| crystal | space group | system | theory | remark | result | measured |
|---|---|---|---|---|---|---|
| ZrICl$_{2}$ | #63 | - | r²SCAN+rVV10 | - | hole mass (along c) 0.062 m_e; hole mass (along a) 8.6 m_e; hole mass (along b) 10 m_e | - |
| TlAsF$_{4}$ | #5 | - | r2SCAN | - | mean Bader charge (Tl) 0.90 e; mean Bader charge (As) 2.06 e; mean Bader charge (F) -0.74 e | - |
| samarium platinum phosphide (SmPtP) | #187 | - | r2SCAN | - | root mean square Fermi speed 0.51 ×10⁶ m/s; coupling weighted logarithmic mean phonon energy 13 meV; coupling weighted root mean square phonon energy 18 meV; lambda times mean square phonon energy 150 meV²; phonon energy below which half of lambda lies 12 meV; highest phonon energy 44 meV | - |
| SrHgSnS4 | Ama2 | - | r²SCAN+rVV10 | - | formation energy -1.01 eV per atom | - |
| double perovskite Ba$_{2}$YSbO$_{6}$ | - | - | HSE06 | - | calculated band gap 5.73 eV | - |
| In(TeO$_{3}$)Cl | #14 | p-type carriers | r²SCAN + SOC | - | Seebeck coefficient at 600 K (doping 1e+18 per cm³) 767 μV/K; Seebeck coefficient at 600 K (doping 1e+19 per cm³) 569 μV/K; Seebeck coefficient at 600 K (doping 1e+20 per cm³) 371 μV/K; Seebeck coefficient at 600 K (doping 1e+21 per cm³) 179 μV/K | - |
| MgCr$_{2}$O$_{4}$ (magnesium chromite) | #227 | - | PBE | - | spin moment of Cr 2.35 μB | ordered moment 2.63 μB (for Cr, 4.2 K) |
| potassium cerium scandium sulfide (K$_{2}$CeScS$_{4}$) | #10 | - | r²SCAN+rVV10 | - | volume 25.4 Å³ per atom | - |
| AgCuHgGeS$_{4}$(1 0 3) slab | #82 | terminated by Ag over S, from the bulk band edges | HSE06 | - | surface ionization energy 6.05 eV | - |
| La$_{3}$AgGeS$_{7}$ | #173 | electron carriers | HSE06 + SOC | - | Seebeck coefficient at 300 K (doping 1e+18 per cm³) -546 μV/K; Seebeck coefficient at 300 K (doping 1e+19 per cm³) -348 μV/K; Seebeck coefficient at 300 K (doping 1e+20 per cm³) -160 μV/K; Seebeck coefficient at 300 K (doping 1e+21 per cm³) -24 μV/K | - |
| β-Al$_{0.75}$In$_{0.5}$Ga$_{0.75}$O$_{3}$/β-(Al$_{x}$Ga$_{1-x}$)$_{2}$O$_{3}$ (x = 0.375) heterojunction on β-Ga$_{2}$O$_{3}$(010) | - | - | a dielectric-dependent hybrid + SOC | - | electron barrier from the first layer into the second 0.791 eV; calculated first layer's gap 4.960 eV; calculated second layer's gap 5.781 eV | - |
| CuNiTeO$_{6}$ | #102 | - | r²SCAN+U | - | quadrupole coupling size (Ni) 21.1 MHz; highest NQR line (Ni) 10.6 MHz; field gradient Vzz (Te) -5.09 ×10²¹ V/m²; field gradient's asymmetry (Te) 0.66 | - |
| NbPtGa intermetallic | #216 | - | HSE06 + SOC | - | undoped conductivity over relaxation time (600 K) 0.0010 ×10¹⁸ per Ω m s; undoped conductivity over relaxation time (900 K) 0.040 ×10¹⁸ per Ω m s | - |
| potassium calcium ruthenium oxide (K$_{3}$Ca$_{2}$RuO$_{6}$) | #12 | at 300 kelvin | r2SCAN | - | lattice thermal conductivity (a) 6.2 W/(m K); lattice thermal conductivity (b) 5.2 W/(m K); lattice thermal conductivity (c) 5.2 W/(m K) | - |
| AgMnO4 | P21/c | N on O's site, site 4e at 0.42 0.62 0.84 | r²SCAN with HSE06 band edges | further charges may be stable | unpaired electrons (charge +2) 1; unpaired electrons (charge +1) 0.00; unpaired electrons (charge -1) 0.00 | - |
| MnCuAuZn intermetallic | #216 | - | r2SCAN | - | interband ε2 (0.5 eV) 34; interband ε2 (0.75 eV) 9.9; interband ε2 (1 eV) 6.8; interband ε2 (1.25 eV) 7.1; interband ε2 (1.5 eV) 13; interband ε2 (2 eV) 6.2 | - |
| monoclinic K₂NdAs₅O₁₅ | Cc, no. 9 | - | r2SCAN | 4f levels left out | calculated band gap 3.97 eV | - |
| 2H delafossite AgAlO$_{2}$(10$\bar{1}$0) deposited on tetragonal AlGaAs$_{2}$(100) [zincblende (110)] | - | - | r²SCAN+rVV10 | - | work of separation 0.953 J/m²; shortest distance across 1.83 Å; interface dipole -0.845 eV | - |
| Fe$_{4}$Ni$_{3}$ intermetallic | #191 | - | r2SCAN | - | absorption of a small sphere in water (400 to 700 nm) 13 μm²/μm³; absorption of a small sphere in water (700 to 1350 nm) 4.5 μm²/μm³ | - |
| magnesium mercury selenide (Mg$_{3}$HgSe$_{4}$) | #215 | Mg self-interstitial | r²SCAN+rVV10 with HSE06 band edges | further charges may be stable | transition level above valence band (+2/0) 2.15 eV; transition level below conduction band (+2/0) 0.18 eV | - |
| cesium lead oxide (Cs$_{2}$PbO$_{2}$) | #2 | - | r²SCAN+rVV10 | - | elastic constant (C24) 0.4 GPa; elastic constant (C25) 1.0 GPa; elastic constant (C26) 0.4 GPa; elastic constant (C34) -5.0 GPa; elastic constant (C35) 0.7 GPa; elastic constant (C36) 1.0 GPa | - |
| anatase (titanium(IV) oxide) | - | - | PET-OMat, harmonic, on a structure that the potential relaxed and DFT didn't | without LO-TO splitting | highest zone-center phonon frequency 605 cm⁻¹ | highest zone-centre phonon 639 cm⁻¹ (anatase, powder, Raman) |
| ZnO (zinc monoxide) | - | complex of interstitial Li and S replacing O | r2SCAN | - | binding energy (positive if they attract) (S_O(0) + Li_i(+1) → S_O–Li_i(+1)) 0.13 eV | - |
| strontium scandium niobium oxide (Sr$_{2}$ScNbO$_{6}$) | #12 | - | r2SCAN | - | r2SCAN gap without the coupling 3.48 eV | - |